PET-OMat-S (machine-learned potential) run on NiV2 (space group I4/mcm) finished: atomic volume = 12.9 Å³ per atom
PBEsol run on 10H-ZnS finished: atomic volume = 19.2 Å³ per atom [measured: volume 19.76 Å³/atom (10-layer polytype, diffraction)]
r2SCAN run on MgCdSSe (space group Cm) finished: atomic volume = 25.7 Å³ per atom
r²SCAN+rVV10 run on HfIBr2 (space group Pmmn) finished: atomic volume = 33.2 Å³ per atom